DFT results

Formula	Symmetry	Case	Functional	Remark	Result	lab value
ScNi2(100) on an AuZn(100) substrate	-	-	r2SCAN+rVV10	-	separation work 3.56 J m-2; minimum atom–atom distance between film and substrate 2.39 Å; contact potential difference Φ(ScNi2) − Φ(AuZn) -1.06 eV	-
Tl2PbHgCl6	R3	-	r2SCAN+rVV10	-	electron band mass 0.47 m₀	-
monoclinic Au2BaGeSe2S2	C2	free carriers (electrons)	HSE06 + spin-orbit coupling	-	largest ratio of power factor to scattering time at 300 K 5.1 ×10¹⁰ W/(m K² s); largest ratio of power factor to scattering time at 600 K 14 ×10¹⁰ W/(m K² s); largest ratio of power factor to scattering time at 900 K 25 ×10¹⁰ W/(m K² s)	-
hexagonal In3RhY3Ge2	P-62m	-	DFT-r2SCAN	-	CIELAB lightness L* 76; redness (a*) 2; b* value -3; CIELAB chroma 4	-
monoclinic MoO5Te	P21/m	-	r2SCAN+rVV10	-	V/N 14 Å³ per atom	-
trigonal AuScS2	P3m1	-	DFT-PBEsol	-	ΔE relative to R-3m 104.5 meV per atom	-
CuBe30BSe32	P-43m	temperature: 300	Boltzmann equation in PET-MAD, on a structure that the potential relaxed and DFT didn't	-	orientationally averaged κ_ph at T = 300 K from the BTE with MLIP force constants 26.81 W/mK; lattice thermal conductivity (LTC) along the highest-LTC direction, MLFF-based BTE, 300 K 26.81 W/mK; phonon thermal conductivity κ_ph in the direction where it is lowest, from the Boltzmann equation with an ML potential at 300 K 26.81 W/mK; κ_L,max/κ_L,min at 300 K (MLIP, BTE) 1.00; MLIP-BTE average κ_lat at 300 K with no isotope scattering 33.70 W/mK; MLIP-predicted mean relative line width of the phonon modes at 300 K from the Peierls-Boltzmann equation 0.27 %	-
Nb4V2Si5	Ibam	(010) surface, ending in half a plane of Si over NbSi	DFT-r2SCAN	-	surface energy σ 2.1 J m-2	-
α-SnSe	-	(100) slab	r2SCAN+rVV10	-	surface ionization energy 4.7 eV	surface ionisation energy = 4.92 eV (orthorhombic (GeS-type, Pnma), (100) face, XPS secondary cut-off)
HfZr3Ru4Sb4	P-43m	-	DFT-r2SCAN	-	theoretical density 8.891 g cm⁻³; mean nearest-neighbor separation 2.727 Å; length of lattice vector a 6.307 Å; average distance from Hf to its 4 nearest neighbors 2.719 Å; average distance from Zr to its 4 nearest neighbors 2.735 Å	-
CaSnF6	Fm-3m	F vacancy	r2SCAN with HSE06 band edges	-	ZPL position for hole capture by a center of charge 0 5.14 eV; Franck–Condon shift for hole capture at charge 0 2.29 eV; average phonon energy ⟨ħω⟩ for hole trapping at a defect of charge 0 47 meV; lower-bound estimate of the Huang–Rhys parameter S for hole trapping in charge state 0 48.8; classical barrier height E_b for nonradiative h⁺ capture at q = 0 0.88 eV; peak emission energy E_em for hole capture at charge 0 (if radiative) 2.84 eV	-
Li2Rh2H3	Cmmm	(001) surface	DFT-r2SCAN	-	work function Φ 3.2 eV	-
MgCdSSe	Pmc21	(010) surface, 14.4 Å film	DFT-HSE06	-	calculated energy gap 2.7 eV	-
triclinic Tc12NaBr25	P-1	-	r2SCAN+rVV10	-	elastic stiffness constant C11 29.7 GPa; elastic stiffness constant C12 7.4 GPa; elastic stiffness constant C13 8.8 GPa; elastic stiffness constant C22 29.0 GPa; elastic stiffness constant C23 13.9 GPa; elastic stiffness constant C33 21.3 GPa	-
NaTi2Cl6	C2/m	-	r2SCAN+U	-	slope of E_g versus pressure 31.2 meV/GPa; calculated hydrostatic deformation potential of the gap (dE_g/dlnV) -0.75 eV; calculated direct-gap volume deformation potential a_V -0.82 eV; log-log slope of magnetic moment versus volume 0.03; incompressibility K 24.0 GPa	-
Sr2V0.267Fe0.733O4	I4/mmm	random-alloy phase	r2SCAN+U	-	mixing energy per atom (ΔE_mix) -26.1 meV per atom; solid-solution interaction parameter W -0.933 eV per shared site; net spin magnetic moment per atom 0.46 μ_B/atom; theoretical density 5.23 g cm⁻³; V/V_Vegard − 1 0.7 %	-
tetragonal Ce2O2Te	I4/mmm	-	DFT-PBEsol	-	mean density of states in a window of roughly ±0.2 eV centred on E_F 2.516 states/eV per atom; spin polarisation near the Fermi level 99.12 %	-
rhombohedral Ga4Co8Fe3Mn	R-3m	-	DFT-r2SCAN	-	electric field gradient (EFG) V_zz at manganese nuclei -0.05 ×10²¹ V/m²; Mn quadrupolar asymmetry parameter η_Q 0.00; magnitude of C_Q(Mn) 0.436 MHz; maximum manganese nuclear quadrupole resonance (NQR) frequency 0.131 MHz	-
Al4VO7	Cmcm	-	r2SCAN+U	-	density-of-states mass of conduction electrons 0.47 m₀; electron effective density of states (Nc) at 300 K 8.1e+18 cm^-3; spacing of the two lowest conduction bands in the spin channel of the CBM 1.17 eV; m_h 10 m₀; hole density-of-states effective mass 15 m₀; N_v at 300 K 1.5e+21 cm^-3	-
Ti3Zn2Ga	P4/mmm	-1.5% biaxial strain in the (001) plane	AM05	-	mean density of states in a window of roughly ±0.2 eV centred on E_F 0.954 states/eV per atom; energy difference ΔE with respect to the unstrained lattice 3.098 meV per atom; direction-averaged in-plane stress σ_ip (positive for tension) -2.245 GPa	-
orthorhombic BaSiO3	P212121	-	DFT-r2SCAN	without LO-TO splitting	ω_max(Γ) 1036 cm⁻¹	-
orthorhombic La3PS2	Immm	-	r2SCAN+rVV10	-	volume-normalized absorption cross section of a small nanosphere in water (400–700 nm) 12 μm²/μm³; volume-normalized absorption cross section of a small nanosphere in water (700–1350 nm) 32 μm²/μm³	-
NaCl-type SrSe	-	-	r2SCAN+rVV10	-	rigidity modulus 30.9 GPa; Young's modulus 76.0 GPa; Poisson coefficient 0.23; theoretical density 4.55 g cm⁻³; incompressibility K 46.7 GPa; universal anisotropic index 0.68	density = 4.54 g/cm³, bulk modulus = 43 GPa (NaCl type, mean cation polyhedral modulus, equals crystal's by symmetry)
tetragonal CuNiZrSi2	I-4m2	uniaxial strain ε = +1.2% along [100]	DFT (LDA)	-	mean density of states in a window of roughly ±0.2 eV centred on E_F 0.282 states/eV per atom; energy difference ΔE with respect to the unstrained lattice 1.202 meV per atom; uniaxial stress σ (positive in tension) 2.484 GPa	-